DFT results

Compound  Space group  System  Method  Result  measured
MnPd2Zn  Fm-3m  -  LDA (VWN)  magnetic moment per atom 1.1 Bohr magnetons per atom  -
RbPaSe2Cl  P21/m  -  r²SCAN+rVV10  principal EFG component Vzz at the Rb site -2.15 ×10²¹ V/m²; EFG asymmetry parameter η at the Rb site 0.22; absolute value of the nuclear quadrupole coupling constant of rubidium 6.95 MHz; highest Rb NQR frequency 3.50 MHz; principal EFG component Vzz at the Cl site 3.39 ×10²¹ V/m²; EFG asymmetry parameter η at the Cl site 0.15  -
La2Mg5  Ibam  -  DFT (r2SCAN)  unscreened intraband plasma energy 1.87 eV; minimum unscreened plasma energy over polarizations 1.78 eV; ħω of the lowest plasmon 10.49 eV; −ε1/ε2 at 633 nm 0.44; αs (opaque sample) 39 %; T_lum (film thickness 10 nm) 27 %  -
YLa4S4  #87  -  r²SCAN+rVV10  unscreened intraband plasma energy 3.68 eV; minimum unscreened plasma energy over polarizations 3.31 eV; ħω of the lowest plasmon 12.11 eV; −ε1/ε2 at 633 nm 0.83; αs (opaque sample) 44 %; T_lum (film thickness 10 nm) 62 %  -
ordered BaSe1.5S0.5  #1  T/K = 300  r²SCAN+rVV10  50% thermal conductivity accumulation frequency at 100 nm grain size 40 1/cm; 90% thermal conductivity accumulation frequency at 100 nm grain size 87 1/cm  -
NiSc2GeSi  #12  -  hybrid DFT (HSE06)  calculated Eg 0.0 eV  -
Ag4Ca5  #14  -  DFT (r2SCAN)  DOS at the Fermi level 0.57 per eV per atom  -
RhTi4Hf  #12  -  DFT (r2SCAN)  C11 234 GPa; C12 87.8 GPa; C13 84.2 GPa; C22 207 GPa; C23 104 GPa; C33 206 GPa  -
CuMgAs  #129  -  DFT (r2SCAN)  volume per atom 16 Å^3/atom  volume = 16.31 Å³/atom (diffraction)
TaMnO4  #2  -  r²SCAN+U  maximum magnetic moment on an individual atom 3.33 μB; saturation magnetization 0.00 T; lowest energy among non-FM spin configurations, referenced to FM -15 meV per magnetic atom  -
Pa2RhTl3Se6  #12  -  r²SCAN+rVV10  total DOS at the Fermi energy calculated with SOC 0.47 per eV per atom  -
Sn2AuY2  #12  -  DFT (r2SCAN)  mean Bader charge on yttrium atoms 1.61 e; mean Bader charge on gold atoms -1.44 e; mean Bader charge on tin atoms -0.89 e  -
CuPd3Y3  #44  -  DFT (r2SCAN)  imaginary part of the interband dielectric function at 3 eV 12; imaginary part of the interband dielectric function at 5 eV 5.9  -
Co4Ti3Sc  #123  -  DFT (r2SCAN)  abs. cross section per particle volume (small sphere in water, 400–700 nm) 8.4 μm²/μm³; abs. cross section per particle volume (small sphere in water, 700–1350 nm) 5.6 μm²/μm³  -
cubic TaC(100) on monoclinic As2S3(010)  -  -  r²SCAN+rVV10  d_min (film–substrate) 2.58 angstrom; interfacial dipole shift -0.78 eV  -
Ga2Ti4N3  P-3m1  (01-13) surface  DFT (r2SCAN)  surface energy σ 1.3 J/m²  -